DFT results

orthorhombic Ca2MgPAs (Cmc2_1) was studied in DFT (r2SCAN), where its hole mass (harmonic mean over directions) equals 1.258 m_e. cubic Ti5Mn7Sn4 (P-43m) (double counting: fixed, bands: r2scan, kelvin: 600) was studied in r2SCAN+DMFT at 600 K with a fixed double counting, where its magnetic ions' share of the states at the poorer edge of the gap by DMFT, taken as 0 if there is no gap or a wide band sets it equals 0.00 %. Within DFT (r2SCAN), cubic Rh6Al2B (Fm-3m) is found to have a nearest neighbours (Rh–B) of 2.01 Å and a nearest neighbours (Rh–Al) of 2.76 Å. orthorhombic MnSiN2 (Pna2_1) (calculated at 600 K) was studied in DFT (r2SCAN), where its frequency below which heat is carried in 100 nm grains (50%) equals 101 cm-1 and its frequency below which heat is carried in 100 nm grains (90%) equals 370 cm-1. Within r2SCAN with HSE06 band edges, a Sr substitutional on K in hexagonal K2HfH6 (P-62m) (remark: further charges may be stable) is found to have a unpaired electrons (charge +1) of 0.00 and a unpaired electrons (charge 0) of 1. Within DFT (PBEsol), orthorhombic BaYAgSe3 (Cmcm) (-2% biaxial strain parallel to (001)) is found to have a volume of 25.3 Å³ per atom. In experiments on unstrained BaYAgSe3 (Cmcm), the volume is 26.36 Å³/atom (diffraction). A Be substitutional on Ge in α-GeTe (sublattice concentration 1/16) was studied in hybrid DFT (HSE06) (remark: doubtful: it includes the strain energy of another functional's geometry), where its substitution energy equals -0.06 eV. Within r2SCAN+rVV10, orthorhombic La2AuGaTe5 (Cmc2_1) is found to have a band centre from the valence band top (filled shells, Ga 4s) of -6.84 eV, an electrons per atom (filled shells, Ga 4p) of 1.9, an electrons per atom (filled shells, Te 5s) of 1.7, a band centre from the valence band top (filled shells, Te 5s) of -11.10 eV, an electrons per atom (filled shells, Te 5p) of 4.4 and a band centre from the valence band top (filled shells, Te 5p) of -2.49 eV. Sc5P4S (I4/m) was studied in DFT (r2SCAN), where its mean Bader charge (Sc) equals 1.71 e, its mean Bader charge (P) equals -1.77 e and its mean Bader charge (S) equals -1.46 e. orthorhombic VB2O4 (Pccn) was studied in r2SCAN+U, where its density equals 3.88 g/cm³ and its energy above competing phases equals 168 meV/atom. CsK4Pu3O12 (C2/m) was studied in r2SCAN+U, where its mean Bader basin volume (Cs) equals 28.5 Å³, its mean Bader basin volume (K) equals 19.7 Å³, its mean Bader basin volume (Pu) equals 14.2 Å³ and its mean Bader basin volume (O) equals 16.0 Å³. Within r2SCAN+rVV10, monoclinic (H5O2)(BF4) (P2_1/c) is found to have a mean Bader basin volume (H) of 1.5 Å³, a mean Bader basin volume (B) of 1.0 Å³, a mean Bader basin volume (O) of 16.9 Å³ and a mean Bader basin volume (F) of 15.2 Å³. hexagonal Cu3Ni (P6_3/mmc) (at the lattice parameters of Cu3Al) was studied in LAK, where its density of states within about 0.2 eV of the Fermi level equals 0.474 states/eV per atom. Within r2SCAN with HSE06 band edges, Li on Hg's site in Cu2HgSnS4 (I-42m) (in the growth that favours it most) is found to have a formation energy with Fermi level in mid gap of 0.29 eV. tetragonal IrCuZnGa (I-4m2) (biaxially strained by +2.4% in the (001) plane, cell otherwise fixed) was studied in TASK, where its density of states within about 0.2 eV of the Fermi level equals 0.305 states/eV per atom and its mean Fermi velocity equals 7.785 10⁵ m/s. Within DFT (r2SCAN), orthorhombic Tl2PaTaO8 (Cmmm) is found to have an electron density of states mass of 0.41 m_e, an effective density of conduction states at 300 K of 6.6e+18 per cm³, a distance to the next conduction band of 1.23 eV, a hole mass of 0.94 m_e, a hole density of states mass of 3.0 m_e and an effective density of valence states at 300 K of 1.3e+20 per cm³. An Y substitutional on Sr in Ruddlesden-Popper Sr2TiO4 (sublattice concentration 1/10) was studied in hybrid DFT (HSE06) (remark: doubtful: the k-mesh, or the interpolation on it, may be too coarse), where its calculated widest gap near the Fermi level equals 3.291 eV, its net spin moment of the cell equals 0.497 μB and its largest spin moment on one atom equals 0.126 μB. As measured, undoped Sr2TiO4 (I4/mmm) has a band gap of 3.5 eV (powder, UV-Vis against BaSO4). Within r2SCAN+rVV10, orthorhombic Sc13Os3Br16 (Pnnm) is found to have a formation energy of -1.48 eV per atom. monoclinic K2Te2O5 (P2_1/c) was studied in DFT (r2SCAN), where its bulk modulus equals 32 GPa. MgCd2SSe2 (P3m1) was studied in DFT (PBEsol), where its volume equals 20.8 Å³ per atom. verneite (Na2Ca3Al2F14) was studied in a hybrid's calculation of manganese's light (HSE06 ΔSCF on r2SCAN+U's structure, scaled to measurement), where its energy of Mn²⁺'s emission equals 2.46 eV. rhombohedral KAsF6 (R-3) was studied in DFT (r2SCAN), where its hole self-trapping energy equals 1.55 eV and its depth of the self-trapped hole's level equals 3.99 eV. Na2NiSnF8 (Cmmm) was studied in r2SCAN+U, where its net magnetic moment equals 0.00 μB per atom. Within r2SCAN shifted to the HSE06 gap, monoclinic Ba3ScGa2O8 (C2/m) is found to have a refractive index at 589 nm (along b) of 1.88, a refractive index at 589 nm (at 4° from c) of 1.98 and a refractive index at 589 nm (nearly perpendicular to the bc plane) of 2.21. paramontroseite VO2 was studied in PBEsol+DMFT, where its largest lasting moment of a d shell in the paramagnet equals 0.697 μB, its largest instantaneous moment of a d shell equals 1.585 μB and its mass enhancement of the quasiparticles equals 2.083. Within DFT (r2SCAN), orthorhombic Cu3Se2S (Cmcm) is found to have a calculated band gap of 0.00 eV. Ti6HfAl (P-6m2) (+1% biaxial strain in the (0001) plane) was studied in PET-OMat-S (machine-learned potential), where its volume equals 18.0 Å³ per atom. Ba2Bi2O5 (P4/mmm) was studied in HSE06 + spin-orbit coupling, where its undoped conductivity over relaxation time (a, 300 K) equals 13 ×10¹⁸ per Ω m s, its undoped conductivity over relaxation time (a, 600 K) equals 17 ×10¹⁸ per Ω m s, its undoped conductivity over relaxation time (a, 900 K) equals 21 ×10¹⁸ per Ω m s, its undoped conductivity over relaxation time (c, 300 K) equals 9.0 ×10¹⁸ per Ω m s, its undoped conductivity over relaxation time (c, 600 K) equals 12 ×10¹⁸ per Ω m s and its undoped conductivity over relaxation time (c, 900 K) equals 15 ×10¹⁸ per Ω m s. Ti5Fe4Sb4 (R3m) was studied in PBEsol+DMFT at 600 K with a fixed double counting, paramagnetic, where its paramagnet's gap by DMFT equals 0.0 eV, its mass enhancement by DMFT equals 1.47, its electronic heat capacity coefficient γ by DMFT, per formula unit equals 42.3 mJ/(mol K²), its largest instantaneous local moment along one axis by DMFT equals 1.80 μB and its paramagnet's largest lasting local moment along one axis by DMFT equals 0.62 μB. monoclinic Ba2SiTe2S2 (P2_1/m) was studied in r2SCAN+rVV10, where its energy above hull equals 0.0 meV/atom, its cohesive energy equals 4.55 eV/atom, its density equals 4.70 g/cm³ and its formation energy with spin-orbit coupling equals -1.630 eV/atom. A 2D sheet of monoclinic ZrSn2S4Se2 (C2/m) (1 monolayer) was studied in HSE06+D3, where its surface ionization energy equals 6.87 eV. Within DFT (r2SCAN), NaAl(PO4)F (C2/c) is found to have a static dielectric constant of 7.1.